galena (PbS) (Fm-3m) by rVV10 => elastic constant C33 133 GPa, elastic constant C44 19.3 GPa, elastic constant C66 19.3 GPa [measured: C44 24.8 GPa (300 K)]
ZrPd$_2$O$_6$ (P$\bar{3}$1m) by HSE06 => elastic constant C33 255.7 GPa, elastic constant C44 138.2 GPa, Poisson's ratio (Hill average) 0.306, longitudinal speed of sound in a polycrystal 7.399 km/s, transverse speed of sound in a polycrystal 3.910 km/s, elastic Debye temperature 582.3 K
HfNi$_2$Si$_3$ (P$\bar{4}$m2) by HSE06 => elastic constant C33 245.4 GPa, elastic constant C44 26.00 GPa, Poisson's ratio (Hill average) 0.359, longitudinal speed of sound in a polycrystal 5.577 km/s, transverse speed of sound in a polycrystal 2.613 km/s, elastic Debye temperature 357.7 K
Al$_2$SnSe (I$\bar{4}$2d) by PBEsol => elastic constant C33 74.22 GPa, elastic constant C44 31.16 GPa, Poisson's ratio (Hill average) 0.295, longitudinal speed of sound in a polycrystal 4.603 km/s, transverse speed of sound in a polycrystal 2.484 km/s, elastic Debye temperature 276.3 K
periclase (MgO) by r2SCAN+rVV10 => elastic constant C33 321 GPa, elastic constant C44 157 GPa, elastic constant C66 157 GPa [measured: C44 156 GPa (300 K)]
MnHfBr6 (R-3) by PBEsol => elastic constant C33 57.12 GPa, elastic constant C44 20.72 GPa, Poisson's ratio (Hill average) 0.198, longitudinal speed of sound in a polycrystal 2.951 km/s, transverse speed of sound in a polycrystal 1.810 km/s, elastic Debye temperature 196.9 K
Zr$_3$HfCN$_3$ (P4/mmm) by HSE06 => elastic constant C33 567.5 GPa, elastic constant C44 172.2 GPa, Poisson's ratio (Hill average) 0.214, longitudinal speed of sound in a polycrystal 7.741 km/s, transverse speed of sound in a polycrystal 4.669 km/s, elastic Debye temperature 670.7 K
SrSnSeO$_6$ (P312) by PBEsol => elastic constant C33 113.9 GPa, elastic constant C44 40.75 GPa, Poisson's ratio (Hill average) 0.296, longitudinal speed of sound in a polycrystal 5.663 km/s, transverse speed of sound in a polycrystal 3.048 km/s, elastic Debye temperature 423.9 K
LaZnSi (P6$_3$/mmc) by PBEsol => elastic constant C33 122.1 GPa, elastic constant C44 63.76 GPa, Drude plasma energy (mean over directions) 3.498 eV, Drude plasma energy (in the basal plane) 3.788 eV, Drude plasma energy (along c) 2.831 eV, resistivity times mean free path, ρλ (mean over directions) 15.59 10⁻¹⁶ Ω m²
SnO$_2$ (I$\bar{4}$2d) by PBEsol => elastic constant C33 11.25 GPa, elastic constant C44 3.92 GPa, Poisson's ratio (Hill average) 0.317, longitudinal speed of sound in a polycrystal 2.248 km/s, transverse speed of sound in a polycrystal 1.164 km/s, elastic Debye temperature 138.5 K [measured: SnO2 (P42/mnm): Poisson's ratio 0.29 (298 K), longitudinal speed of sound 7.05 km/s; SnO2 (rutile, P42/mnm): transverse speed of sound 3.84 km/s, Debye temperature 563 K]
calcite-type ZnCO$_3$ by r2SCAN0 => elastic constant C33 174 GPa, elastic constant C44 49.1 GPa, elastic constant C66 80.4 GPa
LaPtAs (I4$_1$md) by PBEsol => elastic constant C33 215.9 GPa, elastic constant C44 35.50 GPa, Poisson's ratio (Hill average) 0.344, longitudinal speed of sound in a polycrystal 4.109 km/s, transverse speed of sound in a polycrystal 2.003 km/s, elastic Debye temperature 238.8 K
FeSiO$_3$ (Pbca) by PBE0 => elastic constant C33 122 GPa, elastic constant C44 46.9 GPa, elastic constant C66 56.8 GPa
PtHgF6 (#148), fixed NiHgF6 cell by r2SCAN => elastic constant C33 83.69 GPa, elastic constant C44 25.63 GPa, Poisson's ratio (Hill average) 0.415, longitudinal speed of sound in a polycrystal 3.524 km/s, transverse speed of sound in a polycrystal 1.344 km/s, elastic Debye temperature 195.3 K
Mg$_4$As$_2$N (I4/mmm) by r2SCAN => elastic constant C33 153.6 GPa, elastic constant C44 23.14 GPa, Poisson's ratio (Hill average) 0.312, longitudinal speed of sound in a polycrystal 5.884 km/s, transverse speed of sound in a polycrystal 3.076 km/s, elastic Debye temperature 400.5 K
YTiSb (P4/nmm) by PBEsol => elastic constant C33 167.3 GPa, elastic constant C44 51.01 GPa, Drude plasma energy (mean over directions) 2.939 eV, Drude plasma energy (in the basal plane) 3.376 eV, Drude plasma energy (along c) 1.767 eV, resistivity times mean free path, ρλ (mean over directions) 16.13 10⁻¹⁶ Ω m²
TlRbLi$_2$Te$_2$ (P4mm), cell parameters taken from CsRbLi$_2$Te$_2$ by PBEsol => elastic constant C33 13.30 GPa, elastic constant C44 2.15 GPa, Poisson's ratio (Hill average) 0.265
MoCr$_3$Al$_2$C$_2$ (P3m1) by r2SCAN => elastic constant C33 376.3 GPa, elastic constant C44 149.2 GPa, Poisson's ratio (Hill average) 0.216, longitudinal speed of sound in a polycrystal 8.158 km/s, transverse speed of sound in a polycrystal 4.911 km/s, elastic Debye temperature 716.2 K
stibnite Sb$_2$S$_3$ by SCAN => elastic constant C33 46.4 GPa, elastic constant C44 23.9 GPa, elastic constant C66 2.3 GPa
Ta$_2$CoCu (I4/mmm) by r2SCAN => elastic constant C33 286.1 GPa, elastic constant C44 93.99 GPa, Poisson's ratio (Hill average) 0.375
Ba$_2$BiBr (R$\bar{3}$m) by PBEsol+D3(BJ) (remark: doubtful: it relaxed to a cell whose proportions differ from the given one's by over 8%) => elastic constant C33 20.52 GPa, elastic constant C44 30.18 GPa, Poisson's ratio (Hill average) 0.265, longitudinal speed of sound in a polycrystal 2.633 km/s, transverse speed of sound in a polycrystal 1.489 km/s, elastic Debye temperature 146.7 K
Sc$_4$Ag$_2$NiAl (R$\bar{3}$m) by PBEsol => elastic constant C33 175.2 GPa, elastic constant C44 33.13 GPa, Poisson's ratio (Hill average) 0.337, longitudinal speed of sound in a polycrystal 5.084 km/s, transverse speed of sound in a polycrystal 2.521 km/s, elastic Debye temperature 319.9 K
Pt$_3$B$_2$ (R$\bar{3}$c) by PBEsol => elastic constant C33 280.3 GPa, elastic constant C44 143.2 GPa, Poisson's ratio (Hill average) 0.349, longitudinal speed of sound in a polycrystal 4.837 km/s, transverse speed of sound in a polycrystal 2.332 km/s, elastic Debye temperature 340.3 K
Ti$_2$AlN MAX phase by RPBE => elastic constant C33 277 GPa, elastic constant C44 121 GPa, elastic constant C66 117 GPa